{"compound": "chalcopyrite copper aluminium diselenide", "space_group": "I-42d, tetragonal", "system": "(110)-oriented surface, 8.0 Å film", "method": "GGA-PBE", "average distance from each atom to its closest neighbor [Å]": 2.374, "film thickness t from the outermost nuclear positions [Å]": 6.798, "shortest nearest-neighbor distance [Å]": 2.322}
{"compound": "orthorhombic titanium nitride fluoride", "space_group": "Imma, orthorhombic", "method": "r²SCAN+rVV10", "total magnetic moment per atom [μB per atom]": 0.00}
{"compound": "tetragonal Na2PtH4", "space_group": "I4/mmm, tetragonal", "method": "HSE", "theoretical Eg (direct) [eV]": 3.24}
{"compound": "rhombohedral SrGaSbO", "space_group": "R3m, rhombohedral", "method": "HSE", "theoretical Eg (direct) [eV]": 1.75}
{"compound": "rhombohedral ordered AlP0.25As0.75", "space_group": "R3m, rhombohedral", "method": "optB88-vdW", "remark": "doubtful: it includes the strain energy of another functional's geometry", "formation enthalpy [eV/atom]": -0.64}
{"compound": "tiemannite (mercuric selenide)", "method": "PBE+D4", "average volume per atom [A^3/atom]": 29.8, "experiment": "volume = 28.07 Å³/atom (diffraction)"}
{"compound": "trigonal CaMg2As2", "space_group": "P-3m1, trigonal", "method": "HSE06@PBE", "theoretical Eg (direct) [eV]": 2.407}
{"compound": "CuI doped to 10^18.3 cm⁻³ with lithium and grown at 225 °C with the anion chemical potential a fraction 0.6 of the way from the anion-poor to the anion-rich limit", "method": "VASP (PBEsol with hybrid band edges)", "log10 of the free hole concentration p in cm⁻³": 18.49, "log10 of the number of compensating elementary charges per cm³": 16.97}